Simulation summary

Crystal & Symmetry & System & Method & Calculated bandgap energy [eV] & expt. \\
\hline
TlNbOBr4 & C2 & +5.4% shear strain between [010] and [100] & SCAN0 & 2.7 & - \\
tetragonal RbK2TaSe4 & I-42m, No. 121 & - & GW (G₀W₀@HSE06) & 4.2 & - \\
MoO3 & Pc & - & DFT-HSE06 & 2.4 & MoO3 (Pnma): band gap = 2.9 eV (crystalline) \\
ZrCoGe & Pnma & - & DFT-r2SCAN & 0.0 & - \\
rhombohedral Li2AcPuO6 & R-3, No. 148 & - & DFT-HSE06 & 3.4 & - \\
LaLuO3 & P2/c & 2 + 2 superlattice & TPSS & 3.9 & LaLuO3 (Pnma): optical gap = 5.6 eV (at an unstated temperature, on a single crystal) \\
monoclinic Si2GeC3 & Cm, No. 8 & ordered Cm structure with 36% unlike-atom pairs & DFT-HSE06 & 2.7 & - \\
SrCd3O4 & Pm-3m & on the lattice of Cd3HgO4 & optB86b-vdW & 0.0 & - \\